* La₂Rh₃AuGe₄ (space group P4̄m2, tetragonal): r2SCAN bulk modulus 130 GPa
* GdMnGe₂O₇ (space group Cmme, orthorhombic): r2SCAN+U shifted to the HSE06 gap static refractive index n(0) 1.95, high-frequency relative permittivity 3.81, n(589 nm) 1.99, optical anisotropy Δn in the long-wavelength limit 0.117, Δn(589 nm) 0.129, Abbe number (ν_d) 34
* MgHg3S4 (space group P-43m), interstitial O: the study of a defect in DD-RSH-CAM (with r2SCAN+rVV10's lattice and size correction) DD-RSH-CAM donor transition level below the conduction band minimum 0.86 eV, distance of the deepest charge transition level from the closer band edge, calculated with DD-RSH-CAM 0.84 eV
* La₂Ir₃PdAl₄ (space group P4̄m2, tetragonal): r2SCAN density of states at the Fermi energy 0.61 per eV per atom
* copper aluminum sulfide (space group P4̄m2, tetragonal), (112) face, CuAlS₂-terminated, with CuAlS₂ beneath, from the bulk band edges: r2SCAN surface ionisation energy 5.47 eV
* Na14Mn2O9 (space group P-3): r2SCAN+U Pugh's ductility index (B/G) 1.75, longitudinal wave speed c_L 6.12 km/s, shear-wave speed c_s 3.48 km/s, average speed of sound 3.87 km/s, Θ_D 477 K, minimum lattice contribution to the thermal conductivity 1.2 W/m-K
* Rb₃BeH₅ (space group I4/mcm, tetragonal): r2SCAN density-of-states mass of conduction electrons 2.3 m_0, effective density of states in the conduction band at 300 K 8.6e+19 cm⁻³, gap to the next-higher conduction band 0.00 eV, hole effective mass 1.1 m_0, density-of-states mass m_d* for holes 1.0 m_0, effective density of states at the valence band edge at 300 K 2.7e+19 cm⁻³
* Bi₁₀O₁₂(SeO₄)₃ (space group C2, monoclinic), vacant Bi site (Va_Bi), Wyckoff position 4c at (0.24, 0.5, 0.82), chemical potentials set by the host's decomposition phases: r2SCAN with HSE06 band edges formation energy in the +1 charge state with the Fermi level at the valence band maximum 0.61 eV, formation energy in the 0 charge state with the Fermi level at the valence band maximum 2.34 eV, formation energy in the -1 charge state with the Fermi level at the valence band maximum 4.15 eV, formation energy in the -3 charge state with the Fermi level at the valence band maximum 6.95 eV
* In₂TeSe₄ (space group I4/m, tetragonal), Se antisite on the In site (Se_In): HSE06 (remark: further charges may be stable) transition level (3+/+) above E_v 0.33 eV, transition level (3+/+) below E_c 1.72 eV, donor level (+/0) above E_v 0.72 eV, donor level (+/0) below E_c 1.33 eV, acceptor level (0/-) above E_v 0.74 eV, acceptor level (0/-) below E_c 1.32 eV
* Cs₂RuF₆ (space group I4/mmm, tetragonal): HSE06 calculated direct band gap 2.57 eV
* LaRu₂P₂ (space group I4/mmm, tetragonal): r2SCAN plasma frequency along the a axis 3.9 eV, plasma frequency ω_p along c 5.2 eV
* cubic CaSiO3 perovskite (space group Pm-3m), at 9 GPa: N12 average volume per atom 8.6 Å3/atom; vs lab value: CaSiO3 (P-1) at ambient pressure: volume 12.56 Å³/atom (diffraction)